First-principles data

| formula | space group | system | functional | remark | result | experiment |
|---|---|---|---|---|---|---|
| CaGaB2O5(OH) | Pna21 | - | r2SCAN meta-GGA | - | density-of-states mass of the electrons 0.54 mₑ; density-of-states mass of the holes 11.72 mₑ; electrons' least distance to the next band, among the states near their edge 0.59 eV; electron mass in the lightest direction 0.53 mₑ; electron mass in the heaviest direction 0.55 mₑ; distance from the electrons' edge to the other spin's 0.00 eV | - |
| β-gallium mononitride | - | under biaxial strain of -2.4% in the (001) plane | rMS-RPBEl | - | volume 11 Å³/atom | unstrained GaN (P63mc): volume = 11.52 Å³/atom (diffraction) |
| wurtzite cadmium(II) selenide | - | Te on the Cd site, sublattice concentration 1/18 | DFT (PBEsol) | - | computed gap between filled and empty levels 0.145 eV | - |
| VAuK2S4 | No. 70 | - | r²SCAN+rVV10 | - | formation energy -1.0 eV/atom | - |
| Zn6RhBa2 | No. 164 | - | r2SCAN meta-GGA | - | field gradient Vzz (Zn) -5.34 ×10²¹ V/m²; field gradient's asymmetry (Zn) 0.20; quadrupole coupling size (Zn) 15.7 MHz; highest NQR line (Zn) 4.69 MHz | - |
| C8H7BrO4 | No. 14 | - | r²SCAN+rVV10 | - | mean electron effective mass 2.80 m_e | - |
| In3Rh2Ca2 | No. 12 | - | r2SCAN meta-GGA | - | elastic constant (C11) 88.8 GPa; elastic constant (C12) 51.4 GPa; elastic constant (C13) 48.4 GPa; elastic constant (C22) 120 GPa; elastic constant (C23) 79.9 GPa; elastic constant (C33) 109 GPa | - |
| fluoborite (Mg3BO3F3) | - | - | r²SCAN shifted to the HSE06 gap | - | refractive index at long wavelengths 1.49; electronic permittivity 2.22; refractive index at 589 nm 1.50; birefringence at long wavelengths 0.023; birefringence at 589 nm 0.024; Abbe number 93 | Mg3BO3F3 (phase not stated): refractive index = 1.4858 (at 589 nm, least principal value) |
| P42/mnm SnO2(101) on R-3m Ba3V2O8(0001), fit 2 | - | - | r²SCAN+rVV10 with HSE06 band edges | - | valence offset (film less substrate) -1.98 eV; conduction offset (film less substrate) -4.47 eV | - |
| PdTi2C | No. 194 | - | r2SCAN meta-GGA | - | field gradient's asymmetry (C) 0.00 | - |
| Cr3Si-type PtMo3 | - | - | r2SCAN meta-GGA | - | computed band gap with spin-orbit coupling 0.00 eV | band gap = 0 eV (A15, a metal, no gap) |
| SnCu3SeS3 | No. 8 | - | r2SCAN meta-GGA | - | permittivity at 633 nm (ε1) 5.1; permittivity at 633 nm (ε2) 4.5 | - |
| CoNiPd | Imm2 | - | r2SCAN meta-GGA | - | net magnetic moment 1.0 μB/atom | - |
| SnThNa2Te4 | No. 10 | - | r²SCAN+rVV10 | - | mean Bader basin volume (Na) 10.3 Å³; mean Bader basin volume (Th) 24.2 Å³; mean Bader basin volume (Sn) 25.4 Å³; mean Bader basin volume (Te) 48.0 Å³ | - |
| single-layer MoSe2 on a TaC(100) electrode | - | - | r²SCAN+rVV10 with HSE06 band edges | this method failed a lab check: a barrier's change between two contacts, against spectra | electron barrier 0.309 eV; hole barrier 1.50 eV | - |
| Cr2W6V3 | No. 12 | - | r2SCAN meta-GGA | - | states at the Fermi level per eV per atom of its element (V 3d) 0.50; states at the Fermi level per eV per atom of its element (W 5d) 0.25; states at the Fermi level per eV per atom of its element (Cr 3d) 0.30 | - |